crystal; symmetry; case; method; remark; result; observed
tetragonal W2MnB2; P4/mbm, No. 127; -; r²SCAN; -; cell volume per atom 10.6 A^3/atom; volume 10.58 Å³/atom (diffraction)
monoclinic TeI3; Cm, No. 8; fixed TeBr3 cell; LDA; -; calculated smallest direct gap 1.061 eV; -
monoclinic diindium triselenide; Cc, No. 9; electrons; HSE06+SOC; -; "absolute Seebeck coefficient S(T = 300 K) at doping level N = 1e+18 cm⁻³ -257 μV K⁻¹; absolute Seebeck coefficient S(T = 300 K) at doping level N = 1e+19 cm⁻³ -96 μV K⁻¹; absolute Seebeck coefficient S(T = 300 K) at doping level N = 1e+20 cm⁻³ -26 μV K⁻¹"; -
tetragonal Sr3Hg2; P4/mbm, No. 127; (110) surface, terminated by a half-occupied layer of Sr over Sr; r²SCAN; -; vertical relaxation of surface strontium (negative towards the centre of the slab) -0.03 Å; -
YbAG garnet; -; -; HSE06+D3; -; formation energy -3.40 eV per atom; -
triclinic Ba3SrCa2W2O12; P1, No. 1; -; r²SCAN; signs depend on the cell's orientation; "SHG tensor component d11 -0.14 pm/V; SHG tensor component d13 -0.10 pm/V; SHG tensor component d23 0.09 pm/V; SHG tensor component d14 0.05 pm/V"; -
monoclinic Cs3La2YSe6; C2/m, No. 12; -; r²SCAN+rVV10; -; "energy above the hull (EAH) 6 meV/atom; E_coh 4.69 eV per atom; mass density 4.97 g/cm³"; -
tetragonal Li2TlAsS4; I-42m, No. 121; under biaxial strain of +1.5% in the (100) plane, other dimensions fixed; HSE06; -; "mean NN distance 2.397 Å; min. Tl–1NN distance 3.194 Å; first-shell Tl bond distance (max.) 3.467 Å"; -
Zn2Si2PAs3; C2; +2% biaxial strain in the (001) plane; PBEsol; doubtful; "mean electronic dielectric constant ε∞ 12.70; zero-frequency electronic refractive index (directional average) 3.564"; -
In2GaAlSe4; C2; -; r²SCAN; -; cell volume per atom 28.0 A^3/atom; -
cubic Eu2OsH6; Fm-3m, No. 225; -; r²SCAN; -; "unsigned on-site spin magnetic moment (Eu, w/ SOC) 6.74 μ_B; net spin magnetisation including spin-orbit coupling 13.95 μB per formula unit"; -
tetragonal BaSr4Zn; P4/mmm, No. 123; -; r²SCAN; -; "absorptive part of the interband relative permittivity at 3 eV 4.0; absorptive part of the interband relative permittivity at 5 eV 2.3"; -